Simulation summary

DFT-HSE06 run on CuSi₂P₃ [#9] finished: volume = 17.9 Å³/atom
DFT-r2SCAN run on HfTaSi [#129] finished: volume = 17.7 Å³/atom
rev-vdW-DF2 run on Cs₃Au₇ [#2] finished: volume = 29.9 Å³/atom
DFT-r2SCAN run on LaZrSbO₆ [#163] finished: volume = 14.5 Å³/atom
r2SCAN+rVV10 run on RbAuI₂Br₆ [#2] finished: volume = 36.9 Å³/atom
r2SCAN+rVV10 run on CuInSn₂Se₅ [#36] finished: volume = 25.5 Å³/atom
r2SCAN+rVV10 run on KU2Se6 [Pnma] finished: volume = 29.0 Å³/atom [experiment: KU2Se6 (Immm): volume 27.17 Å³/atom (153 K, diffraction)]
DFT-r2SCAN run on Ti₃MoSi₄ [#47] finished: volume = 14.4 Å³/atom
DFT-PBEsol run on Ag₃PS₄ [#215], +1% equibiaxial strain in (111) finished: volume = 21.1 Å³/atom [experiment: unstrained Ag3PS4 (Pmn21): volume 21.32 Å³/atom (diffraction)]
HSEsol run on Y₂Pt₆B [#225] finished: volume = 15.8 Å³/atom
DFT-r2SCAN run on Ag₃Zn₄ [#176] finished: volume = 15.4 Å³/atom
HSE06+D3(BJ) run on CuCdI3 [C2/m] finished: volume = 31.4 Å³/atom